CuBi (Pmma) by vdW-DF-cx -> theoretical VBM–CBM gap 0.00 eV [measured: CuBi (phase not stated): band gap = 0 eV (a metal, no gap)]
Ga6S7 (P-3m1) by DFT (r2SCAN) -> theoretical VBM–CBM gap 1.08 eV
tetragonal rutile SnO2, +1.5% biaxial strain in the (001) plane, other dimensions held by TPSS -> theoretical VBM–CBM gap 0.72 eV [measured: unstrained SnO2 (rutile, P42/mnm): band gap = 3.7 eV (0 K)]
WSe2 (C2/m) by hybrid DFT (HSE06) -> theoretical VBM–CBM gap 0.00 eV [measured: WSe2 (P63/mmc): band gap = 1.16 eV (single crystal, indirect, photocurrent spectroscopy)]
periclase (MgO), -1.2% biaxial strain in the (111) plane by DFT-PBEsol -> theoretical VBM–CBM gap 4.78 eV [measured: unstrained MgO (rock salt, Fm-3m): band gap = 7.7 eV]
In4SnS4 (Pa-3) by hybrid DFT (HSE06) -> theoretical VBM–CBM gap 2.19 eV
Cd4SeSTe2 (Pm), +1.2% biaxial strain in the (001) plane by hybrid DFT (HSE06) -> theoretical VBM–CBM gap 0.60 eV
Lu3O3N (Cmcm) by hybrid DFT (HSE06) -> theoretical VBM–CBM gap 2.82 eV
Er3Ag3Sb4 (I-43d) by hybrid DFT (HSE06) (remark: 4f levels left out) -> theoretical VBM–CBM gap 0.95 eV
HfO2 (Pca21) by hybrid DFT (HSE06) -> theoretical VBM–CBM gap 6.09 eV [measured: HfO2 (monoclinic, P21/c): band gap = 5.8 eV]
SrBr2 (Pnma) by hybrid DFT (HSE06) -> theoretical VBM–CBM gap 5.59 eV
NdPd2Au (P4/mmm) by DFT (r2SCAN) (remark: 4f levels left out) -> theoretical VBM–CBM gap 0.00 eV
BaSnSb2Te5 (P3m1) by HSE06+D3 -> theoretical VBM–CBM gap 0.62 eV
K2S2O7 (Cm) by hybrid DFT (HSE06) -> theoretical VBM–CBM gap 7.07 eV
RbCl3 (Pa-3) by r²SCAN+rVV10 -> theoretical VBM–CBM gap 2.97 eV
Rb2In3Sb3Te (Cm) by hybrid DFT (HSE06) -> theoretical VBM–CBM gap 1.11 eV
MnSiF6 (P63/m) by r²SCAN+U -> theoretical VBM–CBM gap 5.84 eV
Na2TlIrF6 (R3) by r²SCANh -> theoretical VBM–CBM gap 3.90 eV
CuMgAs (P4/nmm), on the lattice of NaMgAs by hybrid DFT (HSE06) -> theoretical VBM–CBM gap 0.23 eV
2H-AlN, -1% biaxial strain in the (0001) plane by HSE06@PBE -> theoretical VBM–CBM gap 5.75 eV [measured: unstrained AlN (wurtzite, P63mc): band gap = 6.28 eV (300 K)]
PbCO3 (R-3c) by hybrid DFT (HSE06) -> theoretical VBM–CBM gap 4.49 eV [measured: PbCO3 (Pnma): band gap = 4.4 eV]
GeTe (Pmc21) by hybrid DFT (HSE06) -> theoretical VBM–CBM gap 0.65 eV [measured: GeTe (amorphous): optical gap = 0.7 eV (amorphous)]
CsB(OH)4·2H2O (P21212), no spin by DFT (r2SCAN) -> theoretical VBM–CBM gap 5.77 eV
cotunnite-type PbBr2 (Pnma) by optB86b-vdW -> theoretical VBM–CBM gap 3.05 eV [measured: optical gap = 3.97 eV (8 K, polarized reflectance)]